First-principles data

With HSE06, we obtain for Cs3Sr2Br5Cl2 (space group I4/mmm) a calculated band gap of 5.54 eV.
Calculations on CuPt3CrS5 (space group P-1) with r2SCAN+rVV10 yield a calculated band gap of 0.57 eV.
With HSE06, we obtain for CsTl2Bi2Br9 (space group P-3m1) a calculated band gap of 3.06 eV.
With HSE06, we obtain for TiSb(PO4)3 (space group R3c) a calculated band gap of 4.52 eV.
With LDA, we obtain for NbMn8Ni3 (space group P3m1) a calculated band gap of 0.00 eV.
When CoCr2O4 (Fd-3m) is measured, the band gap is 2.5 eV (single crystal, 10 K, optical conductivity onset from reflectivity). With MS2, we obtain for spinel CoCr2O4 (space group Fd-3m) a calculated band gap of 2.02 eV.
As measured, CaAl2S4 (Fddd) has an optical gap of 4.83 eV (at 13 K, by optical absorption, on a single crystal). With PBEsol, we obtain for CaAl2S4 (space group I422) a calculated band gap of 3.30 eV.
With HSEsol+SOC, we obtain for Pt2NiPdSi2 (space group P-4m2) a calculated band gap of 0.00 eV.
With PBEsol0, we obtain for MgAu2SnS4 (space group I-42m) a calculated band gap of 1.13 eV.
With HSE06, we obtain for RbNa2NpBr6 (space group R3) a calculated band gap of 3.81 eV.
With HSE06, we obtain for Sr5Si2As6 (space group Pbam) a calculated band gap of 0.22 eV.
With HSE06, we obtain for BaCaHf2O6 (space group Imm2) a calculated band gap of 5.65 eV.
With HSEsol, we obtain for Nb2MoGe2 (space group P4/mbm) a calculated band gap of 0.00 eV.
Calculations on NiPt3Zn2 (space group P4/mmm) with r2SCAN yield a calculated band gap of 0.00 eV.
Calculations on the Al2GaB3N6(10-10) surface (space group P31m) (8.6 Å film) with HSE06@PBE yield a calculated band gap of 3.91 eV.
With LDA (VWN), we obtain for ScGe (space group Cmcm) a calculated band gap of 0.00 eV.
With HSE06, we obtain for SrCaCrNbO6 (space group Pc) a calculated band gap of 3.95 eV.
With LDA, we obtain for Ni2PdAl (space group P4/mmm) (on the lattice of PdPt2Al) a calculated band gap of 0.00 eV.
Calculations on Ti3Zr3VBi2 (space group P-62m) (on the lattice of Hf3Zr3VBi2) with HSE12 yield a calculated band gap of 0.00 eV.
Calculations on PtSnO (space group P3m1) with r2SCAN+rVV10 yield a calculated band gap of 0.00 eV.
Calculations on SmNi2P2 (space group Fmmm) (+2% biaxial strain in the (001) plane) with HSE06 yield a calculated band gap of 0.00 eV.
With HSE06, we obtain for LiInTeSe (space group I2_12_12_1) a calculated band gap of 2.40 eV.
With HSE06, we obtain for Ca4Mn4P4CN3 (space group I4mm) a calculated band gap of 0.00 eV.
With HSE06, we obtain for Mg2HgCdS4 (space group I-42m) a calculated band gap of 2.59 eV.
Calculations on Li5NbO5 (space group C2/m) with HSE06 yield a calculated band gap of 5.07 eV.
With r2SCAN, we obtain for La3Ru2Pd (space group P4/mmm) a calculated band gap of 0.00 eV.
Calculations on AgCo5S8 (space group F-43m) with HSE06 yield a calculated band gap of 0.00 eV.
With r2SCAN, we obtain for Na2YInO4 (space group P2/m) a calculated band gap of 3.24 eV.
With DD-r2SCANH, we obtain for CuGaC4N4 (space group P-43m) a calculated band gap of 6.57 eV.
In the lab, GeS2 (phase not stated) shows a band gap of 3.4 eV. With HSE06+D3, we obtain for beta-GeS2 (space group P2_1/c) a calculated band gap of 3.50 eV.
With r2SCAN+D4, we obtain for Mg4CdZnS6 (space group P2/m) (at 4 GPa) a calculated band gap of 2.05 eV.
With r2SCAN, we obtain for Y4Au2In5 (space group P2/m) a calculated band gap of 0.00 eV.